We ran DFT-PBEsol on low cristobalite (SiO2) (uniaxial strain ε = -1.2% along [100]) and found that its static permittivity is 4.0. Measurements on unstrained SiO2 (cristobalite, P41212) find a static permittivity of 3.81 (ceramic, microwave frequency).
When KAuSe (Cmcm) is calculated with DFT-r2SCAN, the volume is 30.0 Å³/atom. Experiment gives it a volume of 29.27 Å³/atom (diffraction).
When LaMn2AsF4 (I-4m2) is calculated with r²SCAN+U, the volume is 18.4 Å³/atom.
When K4SeS2 (R-3m) is calculated with r²SCAN+rVV10, the density is 2.29 g/cm³, the energy above competing phases is 54 meV/atom and the cohesive energy is 2.93 eV/atom.
We ran DFT-r2SCAN on CoPdP (P4/nmm) and found that its volume is 12.4 Å³/atom.
We ran DFT-PBEsol on WRu2Pt (Fm-3m) and found that its density of states within about 0.2 eV of the Fermi level is 1.030 states/eV per atom and its mean Fermi velocity is 3.858 10⁵ m/s.
We ran DFT-r2SCAN on β-brass (CuZn) (Pm-3m) and found that its electron-phonon coupling constant λ is 0.299 and its electrons' mean free path at 300 K is 18.53 nm.
When wurtzite BP is calculated with DFT-r2SCAN, the energy relative to the zinc blende structure is 13.87 meV/atom.
We ran r²SCAN+rVV10 on Co2NBr (C2) and found that its largest atomic moment is 1.91 μB, its magnetisation is 0.00 T, its size of the spin polarisation at Fermi level is 0.0 % and its lead of parallel spins over the best other order is -179 meV per magnetic atom.
We ran rev-vdW-DF2 on ScAlSe3 (R3m) and found that its volume is 24.3 Å³/atom.
When CrThSe3 (Pnma) is calculated with DFT-r2SCAN, the volume is 23.9 Å³/atom.
When NaLiSe (F-43m) is calculated with DFT-PBEsol, the density is 2.725 g/cm³, the mean distance to the nearest neighbour is 2.783 Å, the mean distance from Li to its 4 nearest neighbours is 2.783 Å and the mean distance from Na to its 4 nearest neighbours is 2.783 Å.